{"formula": "Ag₆V₂O₅(AsO₄)₂", "sg": "C2/c", "xc": "r2SCAN meta-GGA", "constant-volume heat capacity (Cv, 50 K) [J/(mol K)]": 150, "constant-volume heat capacity (Cv, 100 K) [J/(mol K)]": 258, "constant-volume heat capacity (Cv, 200 K) [J/(mol K)]": 384, "constant-volume heat capacity (Cv, 298 K) [J/(mol K)]": 453, "constant-volume heat capacity (Cv, 600 K) [J/(mol K)]": 531, "constant-volume heat capacity (Cv, 1000 K) [J/(mol K)]": 557}
{"formula": "LuTiO₃", "sg": "Pnma", "xc": "r²SCAN+U", "constant-volume heat capacity (Cv, 50 K) [J/(mol K)]": 16.0, "constant-volume heat capacity (Cv, 100 K) [J/(mol K)]": 39.5, "constant-volume heat capacity (Cv, 200 K) [J/(mol K)]": 78.5, "constant-volume heat capacity (Cv, 298 K) [J/(mol K)]": 98.0, "constant-volume heat capacity (Cv, 600 K) [J/(mol K)]": 117.0, "constant-volume heat capacity (Cv, 1000 K) [J/(mol K)]": 122.0}
{"formula": "Ag2In2Te3Se", "sg": "C2", "xc": "r²SCAN+rVV10", "constant-volume heat capacity (Cv, 50 K) [J/(mol K)]": 102.4, "constant-volume heat capacity (Cv, 100 K) [J/(mol K)]": 159.2, "constant-volume heat capacity (Cv, 200 K) [J/(mol K)]": 187.2, "constant-volume heat capacity (Cv, 298 K) [J/(mol K)]": 193.6, "constant-volume heat capacity (Cv, 600 K) [J/(mol K)]": 198.4, "constant-volume heat capacity (Cv, 1000 K) [J/(mol K)]": 199.2}
{"formula": "CaYAuTe₃", "sg": "P2₁/m", "xc": "r²SCAN+rVV10", "constant-volume heat capacity (Cv, 50 K) [J/(mol K)]": 77.4, "constant-volume heat capacity (Cv, 100 K) [J/(mol K)]": 121.2, "constant-volume heat capacity (Cv, 200 K) [J/(mol K)]": 141.6, "constant-volume heat capacity (Cv, 298 K) [J/(mol K)]": 145.8, "constant-volume heat capacity (Cv, 600 K) [J/(mol K)]": 148.8, "constant-volume heat capacity (Cv, 1000 K) [J/(mol K)]": 149.4}
{"formula": "CaLaCrTiO6", "sg": "Pc", "xc": "r²SCAN+U", "constant-volume heat capacity (Cv, 50 K) [J/(mol K)]": 24, "constant-volume heat capacity (Cv, 100 K) [J/(mol K)]": 75, "constant-volume heat capacity (Cv, 200 K) [J/(mol K)]": 154, "constant-volume heat capacity (Cv, 298 K) [J/(mol K)]": 194, "constant-volume heat capacity (Cv, 600 K) [J/(mol K)]": 233, "constant-volume heat capacity (Cv, 1000 K) [J/(mol K)]": 243}
{"formula": "Ba5Al5Pb", "sg": "P-6m2", "xc": "r2SCAN meta-GGA", "constant-volume heat capacity (Cv, 50 K) [J/(mol K)]": 131, "constant-volume heat capacity (Cv, 100 K) [J/(mol K)]": 202, "constant-volume heat capacity (Cv, 200 K) [J/(mol K)]": 250, "constant-volume heat capacity (Cv, 298 K) [J/(mol K)]": 263, "constant-volume heat capacity (Cv, 600 K) [J/(mol K)]": 272, "constant-volume heat capacity (Cv, 1000 K) [J/(mol K)]": 273}
{"formula": "Gd2TiO5", "sg": "Pnma", "xc": "r2SCAN meta-GGA", "constant-volume heat capacity (Cv, 50 K) [J/(mol K)]": 29.6, "constant-volume heat capacity (Cv, 100 K) [J/(mol K)]": 68.8, "constant-volume heat capacity (Cv, 200 K) [J/(mol K)]": 128.8, "constant-volume heat capacity (Cv, 298 K) [J/(mol K)]": 158.4, "constant-volume heat capacity (Cv, 600 K) [J/(mol K)]": 187.2, "constant-volume heat capacity (Cv, 1000 K) [J/(mol K)]": 195.2}
{"formula": "ordered Sr₀.₅Ca₀.₅Se", "sg": "R-3m", "xc": "r²SCAN+rVV10", "constant-volume heat capacity (Cv, 50 K) [J/(mol K)]": 17.6, "constant-volume heat capacity (Cv, 100 K) [J/(mol K)]": 36.2, "constant-volume heat capacity (Cv, 200 K) [J/(mol K)]": 45.8, "constant-volume heat capacity (Cv, 298 K) [J/(mol K)]": 48.0, "constant-volume heat capacity (Cv, 600 K) [J/(mol K)]": 49.4, "constant-volume heat capacity (Cv, 1000 K) [J/(mol K)]": 49.8}
{"formula": "tellurium trioxide (TeO3)", "sg": "Pnna", "xc": "r2SCAN meta-GGA", "constant-volume heat capacity (Cv, 50 K) [J/(mol K)]": 8.8, "constant-volume heat capacity (Cv, 100 K) [J/(mol K)]": 24.8, "constant-volume heat capacity (Cv, 200 K) [J/(mol K)]": 52.4, "constant-volume heat capacity (Cv, 298 K) [J/(mol K)]": 70.0, "constant-volume heat capacity (Cv, 600 K) [J/(mol K)]": 90.0, "constant-volume heat capacity (Cv, 1000 K) [J/(mol K)]": 96.0}
{"formula": "YCuSe₂", "sg": "C2/m", "xc": "r2SCAN meta-GGA", "constant-volume heat capacity (Cv, 50 K) [J/(mol K)]": 36.8, "constant-volume heat capacity (Cv, 100 K) [J/(mol K)]": 72.0, "constant-volume heat capacity (Cv, 200 K) [J/(mol K)]": 91.2, "constant-volume heat capacity (Cv, 298 K) [J/(mol K)]": 96.0, "constant-volume heat capacity (Cv, 600 K) [J/(mol K)]": 98.8, "constant-volume heat capacity (Cv, 1000 K) [J/(mol K)]": 99.6}
{"formula": "cotunnite-type lead bromide (PbBr2)", "xc": "r²SCAN+rVV10", "constant-volume heat capacity (Cv, 50 K) [J/(mol K)]": 48.0, "constant-volume heat capacity (Cv, 100 K) [J/(mol K)]": 65.7, "constant-volume heat capacity (Cv, 200 K) [J/(mol K)]": 72.3, "constant-volume heat capacity (Cv, 298 K) [J/(mol K)]": 73.8, "constant-volume heat capacity (Cv, 600 K) [J/(mol K)]": 74.4, "constant-volume heat capacity (Cv, 1000 K) [J/(mol K)]": 74.7, "measured": "heat capacity = 80.1 J/(mol K) (298.15 K, evaluated compilation)"}
{"formula": "monoclinic barium magnesium disilicate (Ba2MgSi2O7)", "xc": "r2SCAN meta-GGA", "constant-volume heat capacity (Cv, 50 K) [J/(mol K)]": 44, "constant-volume heat capacity (Cv, 100 K) [J/(mol K)]": 100, "constant-volume heat capacity (Cv, 200 K) [J/(mol K)]": 169, "constant-volume heat capacity (Cv, 298 K) [J/(mol K)]": 212, "constant-volume heat capacity (Cv, 600 K) [J/(mol K)]": 268, "constant-volume heat capacity (Cv, 1000 K) [J/(mol K)]": 287}
{"formula": "Tl₆SBr₄", "sg": "P4/mnc", "xc": "r²SCAN+rVV10", "constant-volume heat capacity (Cv, 50 K) [J/(mol K)]": 200, "constant-volume heat capacity (Cv, 100 K) [J/(mol K)]": 248, "constant-volume heat capacity (Cv, 200 K) [J/(mol K)]": 267, "constant-volume heat capacity (Cv, 298 K) [J/(mol K)]": 271, "constant-volume heat capacity (Cv, 600 K) [J/(mol K)]": 274, "constant-volume heat capacity (Cv, 1000 K) [J/(mol K)]": 274}
{"formula": "Ge₂SiAs₃", "sg": "C2/m", "xc": "r²SCAN+rVV10", "constant-volume heat capacity (Cv, 50 K) [J/(mol K)]": 38.4, "constant-volume heat capacity (Cv, 100 K) [J/(mol K)]": 81.6, "constant-volume heat capacity (Cv, 200 K) [J/(mol K)]": 122.4, "constant-volume heat capacity (Cv, 298 K) [J/(mol K)]": 135.6, "constant-volume heat capacity (Cv, 600 K) [J/(mol K)]": 145.8, "constant-volume heat capacity (Cv, 1000 K) [J/(mol K)]": 148.2}
{"formula": "HoOF", "sg": "R-3m", "xc": "r2SCAN meta-GGA", "constant-volume heat capacity (Cv, 50 K) [J/(mol K)]": 10.5, "constant-volume heat capacity (Cv, 100 K) [J/(mol K)]": 28.2, "constant-volume heat capacity (Cv, 200 K) [J/(mol K)]": 51.3, "constant-volume heat capacity (Cv, 298 K) [J/(mol K)]": 61.8, "constant-volume heat capacity (Cv, 600 K) [J/(mol K)]": 71.1, "constant-volume heat capacity (Cv, 1000 K) [J/(mol K)]": 73.5}
{"formula": "BaCuCrSe₃", "sg": "P2₁/m", "xc": "r2SCAN meta-GGA", "constant-volume heat capacity (Cv, 50 K) [J/(mol K)]": 55.2, "constant-volume heat capacity (Cv, 100 K) [J/(mol K)]": 106.8, "constant-volume heat capacity (Cv, 200 K) [J/(mol K)]": 136.2, "constant-volume heat capacity (Cv, 298 K) [J/(mol K)]": 143.4, "constant-volume heat capacity (Cv, 600 K) [J/(mol K)]": 148.2, "constant-volume heat capacity (Cv, 1000 K) [J/(mol K)]": 148.8}
{"formula": "MgFeScO₄", "sg": "Imma", "xc": "r²SCAN+U", "constant-volume heat capacity (Cv, 50 K) [J/(mol K)]": 8.4, "constant-volume heat capacity (Cv, 100 K) [J/(mol K)]": 39.2, "constant-volume heat capacity (Cv, 200 K) [J/(mol K)]": 99.4, "constant-volume heat capacity (Cv, 298 K) [J/(mol K)]": 130.9, "constant-volume heat capacity (Cv, 600 K) [J/(mol K)]": 161.7, "constant-volume heat capacity (Cv, 1000 K) [J/(mol K)]": 169.4}
{"formula": "ZnN4H8Cl2", "sg": "C2/m", "xc": "r²SCAN+rVV10", "constant-volume heat capacity (Cv, 50 K) [J/(mol K)]": 39, "constant-volume heat capacity (Cv, 100 K) [J/(mol K)]": 87, "constant-volume heat capacity (Cv, 200 K) [J/(mol K)]": 140, "constant-volume heat capacity (Cv, 298 K) [J/(mol K)]": 170, "constant-volume heat capacity (Cv, 600 K) [J/(mol K)]": 237, "constant-volume heat capacity (Cv, 1000 K) [J/(mol K)]": 286}
{"formula": "Ca₂SnVO₆", "sg": "P2₁/c", "xc": "r²SCAN+U", "constant-volume heat capacity (Cv, 50 K) [J/(mol K)]": 20, "constant-volume heat capacity (Cv, 100 K) [J/(mol K)]": 74, "constant-volume heat capacity (Cv, 200 K) [J/(mol K)]": 155, "constant-volume heat capacity (Cv, 298 K) [J/(mol K)]": 195, "constant-volume heat capacity (Cv, 600 K) [J/(mol K)]": 233, "constant-volume heat capacity (Cv, 1000 K) [J/(mol K)]": 243}
{"formula": "K₃Ag₃As₂", "sg": "R-3m", "xc": "r²SCAN+rVV10", "constant-volume heat capacity (Cv, 50 K) [J/(mol K)]": 99.2, "constant-volume heat capacity (Cv, 100 K) [J/(mol K)]": 158.4, "constant-volume heat capacity (Cv, 200 K) [J/(mol K)]": 187.2, "constant-volume heat capacity (Cv, 298 K) [J/(mol K)]": 193.6, "constant-volume heat capacity (Cv, 600 K) [J/(mol K)]": 198.4, "constant-volume heat capacity (Cv, 1000 K) [J/(mol K)]": 199.2}
{"formula": "K₂Zr(IO₃)₆", "sg": "R-3", "xc": "r2SCAN meta-GGA", "constant-volume heat capacity (Cv, 50 K) [J/(mol K)]": 143, "constant-volume heat capacity (Cv, 100 K) [J/(mol K)]": 286, "constant-volume heat capacity (Cv, 200 K) [J/(mol K)]": 443, "constant-volume heat capacity (Cv, 298 K) [J/(mol K)]": 526, "constant-volume heat capacity (Cv, 600 K) [J/(mol K)]": 624, "constant-volume heat capacity (Cv, 1000 K) [J/(mol K)]": 653}
{"formula": "ScCrTeO₆", "sg": "P-31c", "xc": "r²SCAN+U", "constant-volume heat capacity (Cv, 50 K) [J/(mol K)]": 12.6, "constant-volume heat capacity (Cv, 100 K) [J/(mol K)]": 48.6, "constant-volume heat capacity (Cv, 200 K) [J/(mol K)]": 117.9, "constant-volume heat capacity (Cv, 298 K) [J/(mol K)]": 160.2, "constant-volume heat capacity (Cv, 600 K) [J/(mol K)]": 204.3, "constant-volume heat capacity (Cv, 1000 K) [J/(mol K)]": 216.9}
{"formula": "half-Heusler TiPtGe", "xc": "r2SCAN meta-GGA", "constant-volume heat capacity (Cv, 50 K) [J/(mol K)]": 16.5, "constant-volume heat capacity (Cv, 100 K) [J/(mol K)]": 42.3, "constant-volume heat capacity (Cv, 200 K) [J/(mol K)]": 63.3, "constant-volume heat capacity (Cv, 298 K) [J/(mol K)]": 69.3, "constant-volume heat capacity (Cv, 600 K) [J/(mol K)]": 73.5, "constant-volume heat capacity (Cv, 1000 K) [J/(mol K)]": 74.4}
{"formula": "Cs₄HF₃", "sg": "Pm-3m", "xc": "r²SCAN+rVV10", "constant-volume heat capacity (Cv, 50 K) [J/(mol K)]": 100.0, "constant-volume heat capacity (Cv, 100 K) [J/(mol K)]": 144.8, "constant-volume heat capacity (Cv, 200 K) [J/(mol K)]": 171.2, "constant-volume heat capacity (Cv, 298 K) [J/(mol K)]": 182.4, "constant-volume heat capacity (Cv, 600 K) [J/(mol K)]": 193.6, "constant-volume heat capacity (Cv, 1000 K) [J/(mol K)]": 197.6}
{"formula": "BiIn₂IrO₈", "sg": "Cmmm", "xc": "r2SCAN meta-GGA", "constant-volume heat capacity (Cv, 50 K) [J/(mol K)]": 40, "constant-volume heat capacity (Cv, 100 K) [J/(mol K)]": 101, "constant-volume heat capacity (Cv, 200 K) [J/(mol K)]": 184, "constant-volume heat capacity (Cv, 298 K) [J/(mol K)]": 230, "constant-volume heat capacity (Cv, 600 K) [J/(mol K)]": 278, "constant-volume heat capacity (Cv, 1000 K) [J/(mol K)]": 292}
{"formula": "CdI2-type hafnium disulfide (HfS2)", "xc": "r²SCAN+rVV10", "constant-volume heat capacity (Cv, 50 K) [J/(mol K)]": 16.8, "constant-volume heat capacity (Cv, 100 K) [J/(mol K)]": 37.2, "constant-volume heat capacity (Cv, 200 K) [J/(mol K)]": 60.0, "constant-volume heat capacity (Cv, 298 K) [J/(mol K)]": 67.5, "constant-volume heat capacity (Cv, 600 K) [J/(mol K)]": 72.9, "constant-volume heat capacity (Cv, 1000 K) [J/(mol K)]": 74.1}
{"formula": "Sb₂AsSe₂", "sg": "C2/m", "xc": "r²SCAN+rVV10", "constant-volume heat capacity (Cv, 50 K) [J/(mol K)]": 55.5, "constant-volume heat capacity (Cv, 100 K) [J/(mol K)]": 94.0, "constant-volume heat capacity (Cv, 200 K) [J/(mol K)]": 115.0, "constant-volume heat capacity (Cv, 298 K) [J/(mol K)]": 120.0, "constant-volume heat capacity (Cv, 600 K) [J/(mol K)]": 123.5, "constant-volume heat capacity (Cv, 1000 K) [J/(mol K)]": 124.5}
{"formula": "Co₂GeS₄", "sg": "Fd-3m", "xc": "r2SCAN meta-GGA", "constant-volume heat capacity (Cv, 50 K) [J/(mol K)]": 25.9, "constant-volume heat capacity (Cv, 100 K) [J/(mol K)]": 81.9, "constant-volume heat capacity (Cv, 200 K) [J/(mol K)]": 139.3, "constant-volume heat capacity (Cv, 298 K) [J/(mol K)]": 156.8, "constant-volume heat capacity (Cv, 600 K) [J/(mol K)]": 170.1, "constant-volume heat capacity (Cv, 1000 K) [J/(mol K)]": 172.9}
{"formula": "ZnBeSe2", "sg": "Pmn21", "xc": "r2SCAN meta-GGA", "constant-volume heat capacity (Cv, 50 K) [J/(mol K)]": 23.2, "constant-volume heat capacity (Cv, 100 K) [J/(mol K)]": 50.8, "constant-volume heat capacity (Cv, 200 K) [J/(mol K)]": 77.2, "constant-volume heat capacity (Cv, 298 K) [J/(mol K)]": 87.6, "constant-volume heat capacity (Cv, 600 K) [J/(mol K)]": 96.4, "constant-volume heat capacity (Cv, 1000 K) [J/(mol K)]": 98.4}
{"formula": "Zn₂GeSiP₄", "sg": "I-4", "xc": "r2SCAN meta-GGA", "constant-volume heat capacity (Cv, 50 K) [J/(mol K)]": 33.6, "constant-volume heat capacity (Cv, 100 K) [J/(mol K)]": 82.4, "constant-volume heat capacity (Cv, 200 K) [J/(mol K)]": 144.8, "constant-volume heat capacity (Cv, 298 K) [J/(mol K)]": 170.4, "constant-volume heat capacity (Cv, 600 K) [J/(mol K)]": 191.2, "constant-volume heat capacity (Cv, 1000 K) [J/(mol K)]": 196.8}
{"formula": "Sr₂ZnBiP", "sg": "P2₁/m", "xc": "r²SCAN+rVV10", "constant-volume heat capacity (Cv, 50 K) [J/(mol K)]": 57.5, "constant-volume heat capacity (Cv, 100 K) [J/(mol K)]": 92.5, "constant-volume heat capacity (Cv, 200 K) [J/(mol K)]": 113.5, "constant-volume heat capacity (Cv, 298 K) [J/(mol K)]": 119.0, "constant-volume heat capacity (Cv, 600 K) [J/(mol K)]": 123.5, "constant-volume heat capacity (Cv, 1000 K) [J/(mol K)]": 124.0}
{"formula": "Zn₂GaSbO₆", "sg": "R3", "xc": "r2SCAN meta-GGA", "constant-volume heat capacity (Cv, 50 K) [J/(mol K)]": 25, "constant-volume heat capacity (Cv, 100 K) [J/(mol K)]": 76, "constant-volume heat capacity (Cv, 200 K) [J/(mol K)]": 150, "constant-volume heat capacity (Cv, 298 K) [J/(mol K)]": 190, "constant-volume heat capacity (Cv, 600 K) [J/(mol K)]": 231, "constant-volume heat capacity (Cv, 1000 K) [J/(mol K)]": 243}